| Crystal | Symmetry | System | Theory | Remark | Result |
|---|---|---|---|---|---|
| TmIn3(100) (Pm-3m)/AlInAs2(100) (P-4m2) [zincblende (110)] | - | - | r2SCAN+rVV10 | - | shortest interfacial contact distance 2.71 Å; potential step due to the interface dipole -0.84 eV |
| CuAuAl2Te4 | I-4, no. 82 | at 300 kelvin | r2SCAN+rVV10 | - | κ_L along a in a single 100 nm grain 0.93 W/mK; single-grain lattice thermal conductivity κ_l (b axis, 100 nm grain) 0.93 W/mK; κ_L along c in a single 100 nm grain 0.69 W/mK |
| KCrP2S7 | C2, no. 5 | (10-1) facet, outermost layer S, subsurface S, P, S, KCrS3, S and P | DFT-r2SCAN | - | magnetization integrated within the sphere around each topmost Cr atom 2.67 μB |
| Pb3MnBr6Cl2 | C2/m | - | r2SCAN+U+rVV10 | - | E_above_hull 69 meV atom⁻¹; ρ 5.22 g cm⁻³; formation energy with SOC -1.057 eV atom⁻¹ |
| CeFeO3 | Pnma | - | r2SCAN+U | - | magnetic moment 0.20 μB/atom |
| film of Sc2Te3(001) (Fddd) on PbZrO3(100) (Pbam) | - | - | r2SCAN+rVV10 with HSE06 band edges | - | E_v(Sc2Te3) - E_v(PbZrO3) 1.38 eV; E_c(Sc2Te3) - E_c(PbZrO3) -1.83 eV |
| Nb3SBr7 | P3m1 | Te on Br's site, site 3d at 0.83 0.17 0.73, in the growth that favours it most | r2SCAN+rVV10 with HSE06 band edges | - | energy of formation for net charge +1 with the electron chemical potential at the VBM 0.49 eV; energy of formation for net charge 0 with the electron chemical potential at the VBM 0.64 eV; energy of formation for net charge -1 with the electron chemical potential at the VBM 1.64 eV |
| NiTeO2 | P1, no. 1 | - | r2SCAN+U | One compound that might be among its lowest competing phases, Ni23Te42 (from the Materials Project, space group P-1, with 65 atoms in its primitive cell), went uncalculated, so the energy above the hull may be too low | E_above_hull 215 meV atom⁻¹ |
| KLiCu2Br4 | I222, no. 23 | - | DFT-PBEsol | - | hole eff. mass (directional harmonic avg.) 0.998 m_e; Hill-averaged shear modulus G_H 5.60 GPa; E_Hill 14.60 GPa; ν_H 0.303; speed of sound (longitudinal, polycrystalline) 2.279 km/s |
| Cd4Zn7CoMo12O48 | P1 | - | r2SCAN+U | - | formation energy -1.78 eV atom⁻¹ |
| RbVF4·2H2O | C2/c, no. 15 | (100) facet, outermost layer half a layer of Rb, subsurface H, from the bulk band edges | r2SCAN+U | - | surface EA 2.64 eV |
| Ti2CuGa | P4/mmm, no. 123 | - | DFT-r2SCAN | - | lightness (L*) 76; a* value -3; b* (CIELAB color) 1; CIELAB chroma 3 |
| Sr2Mg(BO3)2 | C2/m | - | DFT-r2SCAN | - | second-order elastic constant C44 24.3 GPa; second-order elastic constant C55 42.5 GPa; second-order elastic constant C66 85.5 GPa; second-order elastic constant C15 17.6 GPa; second-order elastic constant C25 0.4 GPa; second-order elastic constant C35 2.2 GPa |
| CaRu6As4 | P-6m2, no. 187 | - | DFT-r2SCAN | - | lightness (L*) 75; a* value 4; b* (CIELAB color) 0.00; CIELAB chroma 4 |
| HfNbRh6 | P4/mmm, no. 123 | - | DFT-r2SCAN | - | Fermi-level DOS including spin-orbit effects 0.56 per eV per atom; binding energy per atom relative to free atoms (SOC included) 6.18 eV atom⁻¹ |
| BaCdPuO5 | C2/c, no. 15 | - | DFT-HSE06 | - | theoretical minimum vertical gap between the valence and conduction bands 2.55 eV |